PdSn₄ (space group #68), +2% uniaxial strain parallel to [100] | DFT (r2SCAN) | distance from Pd to its farthest first-shell neighbor 2.817 Å | mean lateral strain ε_lat -0.639 %
HfCuSn (space group #187) | DFT-PBEsol (remark: without LO-TO splitting) | maximum zone-center phonon frequency (no LO-TO splitting) 222 cm^-1
La₂AgIn₃ (space group #8) | DFT (r2SCAN) | elastic shear modulus 32.9 GPa | tensile modulus 83.1 GPa | transverse contraction ratio 0.26 | density 7.37 g/cc | bulk modulus under hydrostatic loading 58.3 GPa | universal elastic anisotropy index 0.27
FeNi2 (space group Cmcm), (001) surface, 3.5 Å film | DFT (r2SCAN) | ⟨d_NN⟩ 2.399 Å | vertical distance between the film's topmost and bottommost nuclei 1.783 Å | minimum atomic pair distance r_min 2.383 Å
MgTc₂O₈ (space group #164) | r²SCAN+rVV10 | size of the Tc NMR quadrupolar coupling C_Q 3.24 MHz | maximum technetium nuclear quadrupole resonance (NQR) frequency 0.541 MHz
BaWO4 (space group P21/c), Pm on Ba's site, site 4e at 0.5 0.56 0.85 | r²SCAN with HSE06 band edges (remark: further charges may be stable) | ZPL energy for hole capture by the 0 charge state 4.09 eV | lattice relaxation energy for hole capture by the 0 charge state 1.03 eV | mean phonon energy ħω for hole capture at q = 0 77 meV | HR factor S, lower limit (h⁺ capture, charge state 0) 13.5 | classical hole capture barrier (q = 0) 2.27 eV | PL peak position for radiative hole capture by the 0 charge state 3.06 eV
Ni₂IrZn₄ (space group #139) | DFT (r2SCAN) | PDOS(E_F) of nickel 3d orbitals per eV per atom of Ni 0.51 | PDOS(E_F) of iridium 5d orbitals per eV per atom of Ir 0.23 | PDOS(E_F) of zinc 3d orbitals per eV per atom of Zn 0.011
PtRhO₂ (space group #166) | DFT (r2SCAN) | unscreened intraband plasma energy 4.37 eV | smallest eigenvalue of the unscreened plasma frequency tensor 0.12 eV | lowest plasmon frequency 9.21 eV | interband transition threshold 0.42 eV | solar absorptance of an opaque sample 52 % | T_lum (film thickness 10 nm) 33 %
Ti2Pd on 3C-SiC(001) | r²SCAN with HSE06 band edges (remark: this method failed its lab check) | n-SBH -0.25 eV | p-SBH 2.47 eV
Cs₂MoF₅ (space group #123), +0.75% isotropic strain within the (001) plane | DFT-PBEsol (remark: not the ground state) | calculated VBM–CBM gap 1.02 eV
CoGa2 (space group P4/mmm) | BEEF-vdW | E_f -0.23 eV/atom
Cd₂AsI (space group #122) | HISS (remark: doubtful) | reciprocal of the direction-averaged inverse hole effective mass 0.330 m0
Sr2RhAu3Ge4 (space group P-4m2) | DFT (r2SCAN) | spectral extent of optical hyperbolicity 0.00 eV | average interband contribution to Im(ε) in the 800–2500 nm range 32
Al₄P₂AsSb (space group #160) | PET-OMAD-S (machine-learned potential) | volume per atom 23.0 Å³ per atom
CaLa₃Y₂Se₆ (space group #12) | r²SCAN+rVV10 | K_0 75 GPa
wurtzite ZnO (space group P63mc) | DFT (r2SCAN) | single-crystal elastic constant C11 210 GPa | single-crystal elastic constant C12 129 GPa | single-crystal elastic constant C13 114 GPa | single-crystal elastic constant C33 220 GPa | single-crystal elastic constant C44 38.0 GPa [experiment: C11 = 209.7 GPa (single crystal, 300 K), C12 = 121.1 GPa (zincite, single crystal, 298 K), C13 = 105.1 GPa (single crystal), C33 = 216 GPa (wurtzite), C44 = 42 GPa (wurtzite)]